Table 6. Ionization energy of some elements
Element	IE (eV)
No	6.63
Lr	4.96